Compound  Symmetry  Case  measured  Theory  Remark  Result
GaInMnO4  Imma  -  -  r²SCAN+U  -  nearest-neighbour Ga–O distance 1.88 Å; nearest-neighbour In–O distance 2.16 Å; nearest-neighbour Mn–O distance 2.19 Å
Cu3Pd12Sn  P4/mmm  -  -  r²SCAN  -  plasma frequency 4.61 eV; v_F,rms 3.40 ×10⁵ m/s; ρ_0λ product 9.70 ×10⁻¹⁶ Ω m²; ħω_p,min 4.24 eV; maximum plasma frequency 4.78 eV; ρ_0λ along the best axis 8.95 ×10⁻¹⁶ Ω m²
HgAuBr4  C2/c  -  -  r²SCAN+rVV10  -  magnitude of the Au spin magnetic moment with spin-orbit coupling 0.37 μB
AsGa4P3  R3m  Cd_{Ga} (site 6 of 8), 1 in 24  GaP0.75As0.25 (alloy, F-43m): band gap 2.12 eV (300 K, indirect, single-crystal epitaxial film, optical measurement)  HSE  -  computed largest energy gap near the Fermi level 1.935 eV; computed ε(lowest unoccupied) − ε(highest occupied) 0.000 eV
Ga2Mg2S2Se3  P-3m1  -  -  r²SCAN+rVV10  -  density-of-states mass of conduction electrons 0.19 m_e; effective density of states at the conduction band edge at 300 K 2.1e+18 per cm³; spacing of the two lowest CBs 0.50 eV; effective mass of a hole (m*_h) 1.4 m_e; m_dh* 3.0 m_e; 300 K effective density of valence-band states N_V 1.3e+20 per cm³
AgCu6  Immm  (010) surface, 7.0 Å film  -  EAM (force field)  -  γ_surf 1.28 J/m²
D03 triiron silicide  -  -  ordered moment 2.4 μB (for Fe)  RPBE  -  m_spin(Fe) 2.58 μB
C18H24K2O8S2  P-1  -  -  r²SCAN+rVV10  -  elastic constant C24 5.4 GPa; elastic constant C25 0.8 GPa; elastic constant C26 0.6 GPa; elastic constant C34 14.1 GPa; elastic constant C35 -0.9 GPa; elastic constant C36 0.2 GPa
Ta5Ni  P4/mmm  -  -  PBEsol+SOC  -  computed E_gap 0.00 eV
CuIn2PS2  I-4m2  -  -  r²SCAN  -  elastic constant C11 123 GPa; elastic constant C12 34.7 GPa; elastic constant C13 58.6 GPa; elastic constant C33 91.0 GPa; elastic constant C44 38.4 GPa; elastic constant C66 17.4 GPa
Cu(OH)F (copper hydroxyfluoride)  P21/c  -  -  r²SCAN+U+rVV10  -  antiferromagnetic ordering temperature 8.3 K; mean-field transition temperature T_MF 16 K; paramagnetic Curie–Weiss temperature 11 K; magnon bandwidth 16 meV; spin-wave velocity v_sw (maximum) 0.92 km s⁻¹; minimum spin-wave velocity 0.33 km s⁻¹
Sr7CaTi8O24  Pm-3m  -  -  HSE  -  high-frequency relative permittivity 5.07; refractive index 2.25; Δn 0.000; sub-bandgap reflectance 0.148; electronic polarizability α_e 65.2 Å³ per formula unit
BaRe4Si4  I4/m  -  -  r²SCAN, with independent particles  -  imaginary refractive index k of the film at 193 nm 2.12; index of refraction of the film at 193 nm 1.86; layer thickness d (OD = 3, λ = 193 nm) 50 nm
PbBiO2I  Cmcm  -  -  r²SCAN  -  6p-projected electron count per Bi site in the occupied bands 1.5; occupied Bi 6p band centre relative to the VBM -3.43 eV; 2p-projected electron count per O site in the occupied bands 5.0; occupied O 2p band centre relative to the VBM -2.67 eV; 5p-projected electron count per I site in the occupied bands 5.4; occupied I 5p band centre relative to the VBM -1.22 eV
Pd2RhY5  Pbam  -  -  r²SCAN  -  σ_abs/V for a small spherical nanoparticle in water at λ = 400–700 nm 22 μm²/μm³; σ_abs/V for a small spherical nanoparticle in water at λ = 700–1350 nm 6.0 μm²/μm³
ZrO2 (zirconium dioxide)  Pca21  Cl_{O}, site 4a at 0.13 0.43 0.36  -  r²SCAN with HSE06 band edges  further charges may be stable  zero-phonon line for hole capture in charge state 0 4.75 eV; structural relaxation energy after a defect of charge 0 captures a hole 0.69 eV; mean phonon energy ħω for hole capture at q = 0 69 meV; lower-bound Huang-Rhys factor for capture of a hole by the defect with charge 0 10.0; classical barrier height E_b for nonradiative h⁺ capture at q = 0 5.95 eV; emission maximum assuming radiative hole capture by a center of charge 0 4.06 eV